{"formula": "Sb2Po2Te", "sg": "R-3m", "xc": "r2SCAN+D4", "crystallographic density Dx [g/cc]": 7.66, "signed distance to the hull of all other phases (positive above) [meV atom⁻¹]": -19, "total DOS at the Fermi energy [per eV per atom]": 0.00}
{"formula": "ordered Nb₀.₇₅Ta₀.₂₅N", "sg": "P6̄m2", "xc": "PBEsol", "minimum optical phonon frequency ω_min at the Γ point (imaginary modes negative) [cm-1]": 110.8, "phonon-limited basal-plane resistivity at 300 K [μΩ cm]": 17.91, "phonon-limited resistivity along the c axis at 300 K [μΩ cm]": 14.83, "electron-phonon mass enhancement parameter λ": 0.191, "mean free path of electrons at 300 K [nm]": 14.50}
{"formula": "Pb2HgO2Br2", "sg": "C2/m", "xc": "DD-r2SCANH with spin-orbit coupling", "DD-r2SCANH minimum direct gap minus fundamental gap [eV]": 0.32}
{"formula": "GaAl₂As₃", "sg": "Imm2", "case": "uniaxial ε_[100] = -3.6%, ε⊥ = 0", "xc": "PBEsol", "direction-averaged hole mass mh (harmonic mean) [m₀]": 0.195, "strain energy per atom [meV atom⁻¹]": 13.19, "uniaxial stress (tension positive) [GPa]": -5.225}
{"formula": "Zr₂Pd₂GaSb", "sg": "R3m", "xc": "r²SCAN", "crystallographic density Dx [g/cc]": 7.91, "signed distance to the hull of all other phases (positive above) [meV atom⁻¹]": 68, "cohesive energy (E_coh) [eV atom⁻¹]": 4.95, "total DOS at the Fermi energy [per eV per atom]": 0.23}
{"formula": "K₃BiF₆", "sg": "Fm3̄m", "xc": "r²SCAN", "mean atomic volume [Å³ per atom]": 21.1}
{"formula": "ordered Mg₀.₇₅Zn₀.₂₅O", "sg": "Cmmm", "case": "+1.2% equibiaxial strain in (001)", "xc": "HSE06+D3(BJ)-ATM", "calculated energy gap [eV]": 5.07}
{"formula": "Sb2Se2Te", "sg": "R3m", "case": "sheet, 1 layer", "xc": "PBE+D3(BJ)", "cleavage energy Ecl [J/m^2]": 0.46}
{"formula": "TlIn3Br4", "sg": "Pmmn", "xc": "optB86b-vdW", "magnetic moment [μB/atom]": 0.00}
{"formula": "CaLaAu2Ge2", "sg": "P-3m1", "xc": "r²SCAN", "bulk elastic modulus [GPa]": 72}
{"formula": "Na8Fe2O7", "sg": "R-3", "xc": "r²SCAN", "magnetic moment [μB/atom]": 0.00}
{"formula": "cubic LaH₂", "case": "-0.5% equibiaxial strain in (001)", "experiment": "unstrained LaH2 (Fm-3m): resistivity 30 μΩ cm (295 K)", "xc": "r²SCAN", "minimum optical phonon frequency ω_min at the Γ point (imaginary modes negative) [cm-1]": 813.7, "phonon-limited basal-plane resistivity at 300 K [μΩ cm]": 21.11, "phonon-limited resistivity along the c axis at 300 K [μΩ cm]": 21.77, "electron-phonon mass enhancement parameter λ": 0.257, "mean free path of electrons at 300 K [nm]": 8.214}
{"formula": "Tl₂MnVBr₆", "sg": "P2₁/c", "xc": "r2SCAN+U+rVV10", "crystallographic density Dx [g/cc]": 5.82, "signed distance to the hull of all other phases (positive above) [meV atom⁻¹]": 42}
{"formula": "Gd₂O₃", "sg": "Pnma", "experiment": "Gd2O3 (phase not stated): density 7.407 g/cm³ (powder, 288 K, printed as relative density)", "xc": "r²SCAN", "crystallographic density Dx [g/cc]": 8.90, "signed distance to the hull of all other phases (positive above) [meV atom⁻¹]": 103, "cohesive energy (E_coh) [eV atom⁻¹]": 6.93}
{"formula": "MgZnO2", "sg": "C2/m", "case": "+2% uniaxial strain along [010]", "experiment": "Mg0.5Zn0.5O (alloy): band gap 4.5 eV (film)", "xc": "PBE0", "calculated energy gap [eV]": 4.48}
{"formula": "kyawthuite (BiSbO4)", "sg": "C2/c", "experiment": "volume 12.86 Å³/atom (293 K, diffraction)", "xc": "r2SCAN+D4", "mean atomic volume [Å³ per atom]": 12.9}